BEEF-vdW run on rock-salt ZrS (space group Fm-3m, #225), compare: structure finished: E_f (BEEF-vdW) = -1.337 eV atom⁻¹, BEEF-vdW ensemble spread in E_form = 0.184 eV atom⁻¹, ensemble spread of the energy difference from the lower-energy structure in the trial report = 32 meV/atom, fraction of the ensemble placing it below the lower-energy structure in its trial report = 0.0 %
r2SCAN+D4 run on ZnZrS2Cl2 (space group P-3m1, #164) finished: volumetric mass density = 3.60 g/cc, energy above the convex hull of competing phases = 93 meV/atom
GGA-PBEsol run on Sr2RuRh4B4 (space group Fmmm, #69) finished: magnetization M = 0.00 Bohr magnetons per atom
HSE06 run on Cs2AgMoCl6 (space group Fm-3m) finished: largest site-resolved magnetic moment = 2.10 μB, net magnetization = 0.00 T, ferromagnetic stabilization energy relative to the lowest competing magnetic order = -2 meV per magnetic atom
GGA-PBEsol run on GaAlN2 (space group P4/mmm, #123), at 10 GPa (remark: without LO-TO splitting) finished: ω_max(Γ) = 679 1/cm
evGW0 from r2SCAN run on gamma-LiBO2 finished: minimum direct band gap (evGW0) = 11.23 eV; vs expt.: LiBO2 (P21/c): optical gap 7.56 eV (vacuum-UV transmission cutoff)
r2SCAN+rVV10 run on Cs2AuN3 (space group P4/mmm, #123) finished: magnetization M = 0.00 Bohr magnetons per atom
GGA-PBE run on TaNbW2 (space group P4/mmm, #123) finished: formation energy per atom = -0.07 eV atom⁻¹
r²SCAN run on AuAgPb3 (space group C2, #5), -4.5% uniaxial strain along [001], other dimensions held (remark: doubtful) finished: total energy per atom referenced to zero strain = 9.905 meV/atom
r²SCAN run on V5Ge3C (space group P63/mcm, #193) finished: largest site-resolved magnetic moment = 0.87 μB, net magnetization = 0.00 T, abs((N_↑ − N_↓)/(N_↑ + N_↓)) at EF = 0.0 %, ferromagnetic stabilization energy relative to the lowest competing magnetic order = -9 meV per magnetic atom
r2SCAN+rVV10 run on ThRuSi3 (space group I4mm, #107) finished: volumetric mass density = 7.89 g/cc, energy above the convex hull of competing phases = -30 meV/atom, atomization energy per atom = 6.28 eV atom⁻¹, total density of states (TDOS) at EF = 0.32 per eV per atom
GGA-PBEsol run on YScGaN3 (space group P3m1, #156) finished: average electron effective mass = 0.35 mₑ